YZr2Zn9 (R-3m, #166)
functional: DFT (r2SCAN)
hull distance: 0.0 meV per atom
cohesive energy (E_coh): 2.76 eV per atom
electronic density of states at the Fermi level N(E_F): 0.43 per eV per atom
band-structure Sommerfeld coefficient γ_band: 12.0 mJ/(mol K²)
mass per unit volume: 7.21 g/cm^3

NbGa (Cmmm, #65)
functional: PBEsol+DMFT
electronic specific heat coefficient: 2.610 mJ/(mol K²)

ThCr2Si2-type BaCo2As2 (I4/mmm, #139)
functional: DFT (r2SCAN)
hull distance: 0.0 meV per atom
cohesive energy (E_coh): 4.08 eV per atom
electronic density of states at the Fermi level N(E_F): 0.59 per eV per atom
band-structure Sommerfeld coefficient γ_band: 6.95 mJ/(mol K²)
mass per unit volume: 6.81 g/cm^3
lab value: Sommerfeld coefficient 44.4 mJ/(mol K²) (below 10 K, by relaxation calorimetry, on a single crystal)

lanthanum vanadate (LaVO4) (P21/c, #14)
functional: DFT (r2SCAN)
vib. entropy (50 K): 10.2 J/(mol K)
vib. entropy (100 K): 36.6 J/(mol K)
vib. entropy (200 K): 88.2 J/(mol K)
vib. entropy (298 K): 129.6 J/(mol K)
vib. entropy (600 K): 217.8 J/(mol K)
vib. entropy (1000 K): 289.8 J/(mol K)